Simulation summary

1. half-Heusler HfPtGe (F-43m), (110) surface, 10.8 Å film: PBEsol ⟨dNN⟩ 2.585 Å, extent of the slab's atomic coordinates along the surface normal 8.670 Å, closest atom–atom distance 2.518 Å
2. LiCu2P2 (I4/mmm, #139): PBE density of states within about 0.2 eV of the Fermi energy 0.203 states/eV per atom
3. Ba2SbCl (R-3m): r2SCAN density 4.45 g/cm^3, energy relative to the most stable decomposition products 57 meV/atom, E_coh per atom 3.89 eV per atom
4. Mn2GeTe3 (Pmn21, #31): r²SCAN+rVV10 atomic volume 28.8 Å^3/atom
5. YTaO4 (I-4m2, #119): r2SCAN hole effective mass (harmonic mean over directions) 2.812 m0
6. D03 LaMg3: r2SCAN atomic volume 26.4 Å^3/atom; vs expt.: volume = 26.16 Å³/atom (diffraction)
7. LiF, at 6 GPa: PET-MAD-S 1.6 (machine-learned potential) atomic volume 7.5 Å^3/atom; vs expt.: LiF (Fm-3m) at ambient pressure: volume = 8.17 Å³/atom (diffraction)
8. Tl2BaS2 (R-3m, #166): r²SCAN+rVV10, with polar phonons by Feynman's polaron Fröhlich polaron mass for holes 0.478 m0
9. chalcopyrite CuGaSe2: PBEsol elastic constant C44 42.09 GPa, ν_VRH 0.310, longitudinal wave speed cL in a polycrystal 4.458 km s⁻¹, aggregate shear-wave velocity VS 2.339 km s⁻¹, Debye temperature from elastic constants 280.0 K; vs expt.: Debye temperature = 262 K (chalcopyrite, low-temperature limit, T to 0 K)
10. YGaN2 (R-3m, #166): PBEsol total (electronic + ionic) dielectric constant 50.8
11. In4Se3S (Cm), +3% biaxial strain in the (100) plane, other dimensions held: r²SCAN+D3(BJ) calculated bandgap energy 0.36 eV
12. ZnAl2S4 (R-3m, #166): r²SCANh calculated bandgap energy 2.52 eV; vs expt.: ZnAl2S4 (layered hexagonal): band gap = 4.36 eV
13. Ba2CdF6 (Immm, #71): r2SCAN atomic volume 17.3 Å^3/atom
14. CsICl2 (R-3m, #166): r²SCAN+rVV10 density 4.01 g/cm^3, energy relative to the most stable decomposition products -52 meV/atom, E_coh per atom 2.60 eV per atom; vs expt.: density = 3.86 g/cm³
15. TiAlN2 (P-4m2, #115): PBEsol elastic constant C13 155.7 GPa, elastic constant C33 288.6 GPa, elastic constant C44 97.64 GPa, ν_VRH 0.317, longitudinal wave speed cL in a polycrystal 9.064 km s⁻¹, aggregate shear-wave velocity VS 4.689 km s⁻¹
16. Cs2NaCmBr6 (Fm-3m, #225): r²SCAN+rVV10 (remark: the magnetic order is undecided) maximum on-site magnetic moment 6.72 μ_B, magnetic polarization J 0.23 T, E(lowest non-FM order) − E(FM) 0.0 meV per magnetic atom
17. CsMgFeSe3 (Cmcm): r²SCAN+rVV10 density 4.48 g/cm^3, energy relative to the most stable decomposition products 57 meV/atom, E_coh per atom 3.69 eV per atom
18. Ba3La2As4 (Cmcm), no spin: r²SCAN+rVV10 atomic volume 32.5 Å^3/atom
19. B20 PtAl (P213): r2SCAN density of states within about 0.2 eV of the Fermi energy 0.157 states/eV per atom
20. hexagonal Li3P: r2SCAN hole effective mass (harmonic mean over directions) 0.664 m0
21. Na2Li3AuSb2 (P63/mmc): r2SCAN bulk elastic modulus 29 GPa
22. CoGeF8 (P21/c, #14): r²SCAN+U atomic volume 12.2 Å^3/atom
23. rock-salt SrSe, under uniaxial strain of +1.5% in the [001] direction: PET-OMAD-S (machine-learned potential) atomic volume 30.1 Å^3/atom; vs expt.: unstrained SrSe (Fm-3m): volume = 30.23 Å³/atom (diffraction)
24. CaRh2Si2 (I4/mmm, #139): PBEsol bulk elastic modulus 134 GPa
25. TiNbN2 (P-6m2, #187): r2SCAN calculated bandgap energy 0.00 eV
26. ZnNi4O5 (I4/m, #87): r2SCAN E_f -1.24 eV per atom
27. CsYCdSe3 (Cmcm, #63): r2SCAN density 4.93 g/cm^3, energy relative to the most stable decomposition products -6 meV/atom, E_coh per atom 3.86 eV per atom; vs expt.: density = 5.114 g/cm³ (orthorhombic, 153 K, calculated from X-ray cell)
28. ScAgP2S6 (P-31c), sheet, 2 layers: LDA cleavage energy Ecl 0.22 J/m2
29. NaTiO2F (Pna21, #33): r2SCAN calculated bandgap energy 2.80 eV
30. MoB (P-6m2, #187), keeping the MoC lattice: PBEsol density of states within about 0.2 eV of the Fermi energy 0.782 states/eV per atom, average electron speed at the Fermi level 4.852 10⁵ m/s, direction-averaged Drude plasma frequency 7.596 eV, ħω_p,ab 6.921 eV, ωp ∥ c 8.792 eV, orientationally averaged ρλ figure of merit 4.855 10⁻¹⁶ Ω m²
31. TlLuMg3S5 (Pmm2): HSE06 with spin-orbit coupling Eg,dir − Eg (HSE06+SOC) 0.32 eV, SOC-induced band gap narrowing (HSE06) 0.41 eV
32. InGa3BiSb3 (R3m, #160): r²SCAN+rVV10 density 6.07 g/cm^3, energy relative to the most stable decomposition products 28 meV/atom, E_coh per atom 2.97 eV per atom, electronic DOS g(EF) 0.00 per eV per atom